Calculated properties

compound, symmetry, system, experimental value, theory, remark, volume [Å³/atom]
Br2Sn, "C2/m, monoclinic", -0.75% uniaxial strain along [100], -, r2SCAN+rVV10, -, 31.1
MoNb2Ti, "F-43m, cubic", -, -, DFT (r2SCAN), -, 16.9
Li3Sc2Te6Y, "C2/m, monoclinic", -, -, r2SCAN+rVV10, -, 26.6
La3Mg2Cu4, C2/m, -, -, DFT (r2SCAN), -, 22.8
CuFeBr2I2, P1, -1% biaxial strain in the (010) plane, -, PET-OMat-S (machine-learned potential), -, 35.4
Ge2Ir7La3, "R-3m, rhombohedral", -, -, DFT (r2SCAN), -, 18.4
BaGe3Zn, "I4mm, tetragonal", -, -, DFT (r2SCAN), -, 22.6
BaCN2, "R-3c, rhombohedral", -, -, DFT (r2SCAN), -, 20.0
ZnFeGaO4, Imma, -, -, r2SCAN+U, -, 10.6
Ga3Zn, "P4/mmm, tetragonal", -, -, MACE-MPA-0 (machine-learned potential), doubtful: it relaxed to a cell whose proportions differ from the given one's by over 8%, 18.0
BaPdAuSb2, P21/m, -, -, r2SCAN+rVV10, -, 25.0
AlGa2Pd2, "P-3m1, trigonal", -, -, PET-OMat-S (machine-learned potential), -, 16.7
Mg4IrPtSi2, P-6m2, -, -, DFT-PBEsol, -, 16.6
C10H10Cl2HgN6O2, "P-1, triclinic", at 1.5 GPa, "C10H10Cl2HgN6O2 (P-1) at ambient pressure: volume 11.54 Å³/atom (298 K, diffraction)", PET-OMAD-S+D3(BJ) (machine-learned potential), -, 9.7
Be5Fe, "F-43m, cubic", -, -, DFT (r2SCAN), -, 8.4
Hf15Mg16N32Ru, "P-4m2, tetragonal", -, -, r2SCANh, -, 11.0
AgCuSnZr, "F-43m, cubic", -, -, DFT (r2SCAN), -, 18.2
Yb6Cu23, Fm-3m, -, -, DFT (r2SCAN), -, 14.9
HfNb4Sc, "P-3m1, trigonal", -, -, DFT-PBEsol, -, 18.7
K2SeI4, I4/mmm, -, -, hybrid DFT (HSE06), -, 44.9
Pb4Se4TeZn, "P3m1, trigonal", -, -, DFT-PBEsol, -, 28.9
BiSe6Zr2, "C2/m, monoclinic", -, -, r2SCAN+rVV10, -, 26.9
CoIn2, "I4/mcm, tetragonal", -, CoIn2 (Fddd): volume 18.46 Å³/atom (diffraction), DFT (LDA), -, 17.6
Ni4Pd5, I4/mmm, -, -, DFT (r2SCAN), -, 13.2